1. hexagonal VWSe$_{2}$S$_{2}$ (No. 187): r2SCAN+rVV10 energy above hull 21 meV/atom, cohesive energy 5.01 eV/atom, density 6.58 g/cm³, formation energy with spin-orbit coupling -0.853 eV/atom
2. Mg2SnI6 (C2/m): r2SCAN+rVV10 hole mass (at 6° from the normal to the bc plane) 0.65 m_e, hole mass (along b) 1.1 m_e, hole mass (at 6° from c) 4.7 m_e
3. tetragonal CdInGaSiAs$_{4}$ (No. 82): r2SCAN hole mass (harmonic mean over directions) 0.119 m_e, shear modulus (Hill average) 36.36 GPa, Young's modulus (Hill average) 92.29 GPa, energy of mixing from CdIn2SiAs4 and CdGa2SiAs4 in the I-42m structure -1.604 meV/atom, Poisson's ratio (Hill average) 0.269, longitudinal speed of sound in a polycrystal 4.685 km/s
4. intermetallic BaMgAgZn2 (Imm2, orthorhombic): r2SCAN formation energy -0.17 eV per atom
5. triclinic AsS$_{2}$ (No. 2): r2SCAN+rVV10 electron mass (at 25° from a) 0.48 m_e, electron mass (at 14° from [10−1]) 0.76 m_e, electron mass (at 11° from the normal to the ac plane) 1.4 m_e
6. tetragonal Ag$_{2}$HgGeSe$_{4}$ (No. 121): PBEsol lowest optical phonon at the zone centre (negative if imaginary) -47.16 cm⁻¹
7. tetragonal ZrHfMo (No. 107): MACE-MPA-0 (machine-learned potential) lowest optical phonon at the zone centre (negative if imaginary) 92.07 cm⁻¹
8. monoclinic PtSnF$_{6}$ (No. 12): r2SCAN + SOC r2SCAN gap with the coupling 1.76 eV
9. hexagonal YHf$_{3}$N$_{4}$ (No. 194): r2SCAN (remark: metallic, and in good metals electrons carry most of the heat) bulk over shear modulus 1.49, longitudinal sound speed 6.31 km/s, transverse sound speed 3.76 km/s, mean sound speed 4.16 km/s, Debye temperature 538 K, minimum lattice thermal conductivity 1.5 W/(m K)
10. tetragonal NbSiSb (No. 129), hole carriers: r2SCAN + SOC (remark: The undoped crystal's own electrons and holes change the coefficient by 10 μV/K or more up to 10²¹ per cm³ at 300 K, up to 10²¹ at 600 K and up to 10²¹ at 900 K, and the second set's often at heavier doping and lower temperature too. Those values, of which some even have their sign reversed, hang on the overlap, and on giving electrons and holes the same relaxation time. HSE06 gives these bands no gap) Seebeck coefficient at 600 K (doping 1e+18 per cm³) -9 μV/K, Seebeck coefficient at 600 K (doping 1e+19 per cm³) -9 μV/K, Seebeck coefficient at 600 K (doping 1e+20 per cm³) -8 μV/K, Seebeck coefficient at 600 K (doping 1e+21 per cm³) 3 μV/K
11. PtAuAl4 (P4/mmm): r2SCAN shear modulus 42.6 GPa, Young's modulus 115 GPa, Poisson ratio 0.35, density 7.84 g/cm³, hydrostatic bulk modulus 128 GPa, universal anisotropy index 0.24
12. MgAu4Al2 (P63/mmc): r2SCAN unscreened plasma energy of free electrons 6.38 eV, least unscreened plasma energy over polarisations 5.58 eV, plasmonic quality −ε1/ε2 at 633 nm 0.77, sunlight absorbed by an opaque piece 25 %, daylight through a 10 nm film 15 %, width of hyperbolic range 0.00 eV
13. Y6CrSb2 (P-62m): r2SCAN+rVV10 site moments (Cr) -3.60 μB
14. monoclinic PdCr$_{2}$Ta$_{4}$Se$_{12}$ (No. 12): r2SCAN+rVV10 states at the Fermi level 0.25 per eV per atom
15. ScTaC (R-3m), spin-orbit: if heavy: the Boltzmann equation for a metal (r2SCAN, scaled by Ziman's formula, with PBEsol's spin-orbit correction) phonon-limited resistivity at 77 K by Ziman's formula in r2SCAN, with any correction for spin-orbit coupling 3.12 μΩ cm
16. tetragonal Ti$_{2}$W (No. 139), +3% (001) biaxial strain, out-of-plane dimension fixed: HSE06 lowest optical phonon at the zone centre (negative if imaginary) 135.2 cm⁻¹
17. rhombohedral barium metastannate (No. 148): BLYP+D3 volume 17.3 Å³ per atom; vs measured: BaSnO3 (Pm-3m): volume 13.87 Å³/atom (diffraction)
18. monoclinic InAl$_{3}$Sb$_{2}$As$_{2}$ (No. 8), ε$_{biax}$ = -1.6% in the (010) plane: PBEsol lowest optical phonon at the zone centre (negative if imaginary) 32.33 cm⁻¹
19. LaZn(111) on a calcium fluoride (111) substrate, lattice match 3: r2SCAN+rVV10 shortest distance across 2.39 Å, interface dipole 1.19 eV
20. lanthanum oxychloride (001) on a bcc tungsten(100) substrate: r2SCAN+rVV10 (remark: this method missed its lab check) static permittivity of the film along the normal 10.5
21. orthorhombic W$_{3}$Al (No. 63): r2SCAN field gradient Vzz (Al) -1.55 ×10²¹ V/m², field gradient's asymmetry (Al) 0.88, quadrupole coupling size (Al) 5.48 MHz, highest NQR line (Al) 1.48 MHz
22. monoclinic CaMg$_{3}$Se$_{4}$ (No. 8), external pressure of 2 GPa: PBEsol lowest optical phonon at the zone centre (negative if imaginary) 60.06 cm⁻¹, mean electronic relative permittivity 5.208, long-wavelength refractive index (mean over directions) 2.282
23. orthorhombic YWB$_{4}$ (No. 55), (211)-oriented surface: HSE06, as a correction to r2SCAN+rVV10 (remark: about 0.6 eV less on a face of like energy) surface ionisation energy by HSE06 at the most stable face 4.42 eV, surface electron affinity by HSE06 4.01 eV
24. rhombohedral Sr$_{4}$Ti$_{3}$Nb$_{2}$O$_{15}$ (No. 166): HSE06 electronic permittivity 5.09, refractive index 2.26, birefringence 0.009, reflectance below the gap 0.149, electronic polarisability 41.8 Å³ per formula unit
25. orthorhombic CsSr$_{2}$BiO$_{5}$ (No. 71): SevenNet-l3i5 (machine-learned potential) volume 18.4 Å³ per atom
26. Tl3Sc2USe6 (thallium scandium uranium selenide) (C2/m, monoclinic): r2SCAN+rVV10 energy above hull 15 meV/atom, cohesive energy 4.50 eV/atom, density 7.22 g/cm³, formation energy with spin-orbit coupling -1.316 eV/atom
27. HfZrAgH3 (P4/nmm), (105) surface: r2SCAN work function 3.98 eV
28. rhombohedral PbOsF$_{6}$ (No. 148): HSE06 formation energy -2.03 eV per atom
29. triclinic C$_{9}$H$_{11}$N$_{3}$O$_{2}$S (No. 2): r2SCAN+rVV10 distance to the next valence band 0.08 eV
30. UTcC2 (Pnma): r2SCAN band centre from the Fermi level (filled shells, C 2p) -3.87 eV
31. orthorhombic Sr$_{3}$WN$_{4}$ (No. 31), vacancy on the W sublattice: HSE06 transition level above valence band (+1/0) 1.92 eV, transition level below conduction band (+1/0) 1.21 eV, transition level above valence band (0/-1) 2.41 eV, transition level below conduction band (0/-1) 0.72 eV
32. tetragonal Ca$_{2}$Mn$_{3}$CuGe$_{4}$ (No. 115), (001)-oriented surface, half a layer of Ca termination above Ge and MnCu: r2SCAN work function 2.56 eV